Computed values

GdTbAg2S4 in Cmm2, No. 35 by HSE06 hybrid DFT (remark: 4f levels left out) => calculated band gap 2.2 eV
Cs3Y3ZrSe8 in R-3m, No. 166 by r2SCAN+rVV10 => calculated band gap 1.7 eV
Mg8Ga3Sn3 in P-1, No. 2 by r2SCAN meta-GGA => calculated band gap 0.0 eV
POBr3 in Pnma, No. 62 by r2SCAN+rVV10 => calculated band gap 3.5 eV
Ba5SrLa2In8 in I4/mmm, No. 139, biaxially strained by -1% in the (100) plane by HSE03 => calculated band gap 0.0 eV
Ti4GeN2S in P-6m2, No. 187 by HSE06 hybrid DFT => calculated band gap 0.0 eV
KTl2NdBr6 in R3 by r2SCAN+rVV10 (remark: 4f levels left out) => calculated band gap 4.2 eV
TaWMo2As4 in Amm2, No. 38 by HSEsol+SOC => calculated band gap 0.0 eV
Bi2Se3 in Pccn, No. 56 by r2SCAN meta-GGA => calculated band gap 1.4 eV; vs lab value: Bi2Se3 (trigonal layered, R-3m): band gap = 0.2 eV (optical measurement)
La2Rh4PtGe3 in P-4m2, No. 115 by r2SCAN meta-GGA => calculated band gap 0.0 eV
InAl4PAs4 in R3m, No. 160 by GW (G0W0 from r2SCAN) => calculated band gap 1.3 eV
(NH4)2FeCl5·H2O in Pnma, No. 62 by HSE06 hybrid DFT => calculated band gap 3.1 eV